formula; symmetry; case; functional; remark; result
orthorhombic CsCuThTe3; Cmcm; -; r²SCAN+rVV10; -; E_f -1.19 eV per atom
PbSeO3; P21/m; electrons; r²SCAN with spin–orbit coupling; -; "absolute Seebeck coefficient S(T = 300 K) at doping level N = 1e+18 cm⁻³ -458 μV/K; absolute Seebeck coefficient S(T = 300 K) at doping level N = 1e+19 cm⁻³ -264 μV/K; absolute Seebeck coefficient S(T = 300 K) at doping level N = 1e+20 cm⁻³ -100 μV/K; absolute Seebeck coefficient S(T = 300 K) at doping level N = 1e+21 cm⁻³ -38 μV/K"
tetragonal Ba2Ca2P2O; I4/mmm; -; PBEsol on HSE06 bands with spin–orbit coupling; -; "directionally averaged electron mobility at 300 K 119.7 cm² V⁻¹ s⁻¹; ab-plane electron mobility μe at T = 300 K 157.6 cm² V⁻¹ s⁻¹; c-axis component of the electron mobility tensor at 300 K 43.87 cm² V⁻¹ s⁻¹"
cubic RbSrBO3; P213; -; an estimate of Ce³⁺'s light (r²SCAN+U ΔSCF and a learned potential's force constants); -; "estimated Stokes shift for trivalent cerium 0.29 eV; predicted full width at half maximum of each of the two Ce³⁺ emission sub-bands at 300 K 235 meV"
Fe2AlSi; Fm-3m; -; DFT (r2SCAN); -; "ħω_p 5.24 eV; rms Fermi velocity ⟨v_F²⟩^(1/2) 4.25 ×10⁵ m/s; ρ0 × λ 8.47 ×10⁻¹⁶ Ω m²; spin polarisation of the current -7 %"
tetragonal AgIn3P2Se2; P-4m2; Sr substitutional on Ag; hybrid DFT (HSE06); -; "(+1/0) CTL above the VBM 0.93 eV; (+1/0) CTL below the CBM 0.01 eV"
hexagonal ZrV6P4; P-6m2; -; DFT (r2SCAN); -; "logarithmic volume derivative of the magnetic moment 5.73; bulk modulus (K) 180 GPa"
FeCuSb; P4/nmm; (100) surface, ending in half a plane of FeCuSb over FeCuSb; DFT (r2SCAN); -; sphere-integrated magnetic moment of the topmost iron atoms 2.93 μ_B
B2 Mo0.5W0.5; Pm-3m; Pb substitutional on Mo, 12.5% Pb; DFT (r2SCAN); -; "lattice constant a 3.186 Å; avg. dopant–NN distance (8 neighbors) 2.835 Å; change in cell volume per atom 2.633 %"
Ca3PdZn; P21/m; -; DFT (r2SCAN); -; "optical reflectivity R at 450 nm 50 %; optical reflectivity R at 550 nm 63 %; optical reflectivity R at 633 nm 68 %; optical reflectivity R at 650 nm 68 %"
rhombohedral MgRh2SnO6; R3; at 300 K; DFT (r2SCAN); -; "phonon frequency below which 50% of the heat is carried for a grain size of 100 nm 99 1/cm; phonon frequency below which 90% of the heat is carried for a grain size of 100 nm 214 1/cm"
orthorhombic Mg2HF3; Amm2; -; DFT (r2SCAN); -; "hole eff. mass (a direction) 0.80 m_e; hole effective mass along [001] 3.6 m_e; hole effective mass along the b axis 4.3 m_e"
CaAg5In7; Imm2; -; DFT (r2SCAN); -; mean imaginary part of the interband dielectric function from 800 to 2500 nm 72
InGaZnO4; P2/m; vacancy of Ga next to interstitial H, an ordered alloy; hybrid DFT (HSE06); "the host may rearrange around v_Ga–H_i(+1); the host may rearrange around v_Ga(0); v_Ga can rearrange into a lower defect"; binding energy of the complex (V(Ga)× + H(i)• ⇌ (V(Ga)-H(i))•, positive means attraction) 1.64 eV
rhombohedral octalithium plumbate (Li8PbO6); R-3; Li antisite on the Pb site; hybrid DFT (HSE06); -; "(−2/−3) CTL above the VBM 1.93 eV; (−2/−3) CTL below the CBM 2.16 eV"
trigonal Nb18Sb11Te31; P3m1; -; r²SCAN+rVV10; -; "elastic shear modulus 40 GPa; E 103 GPa"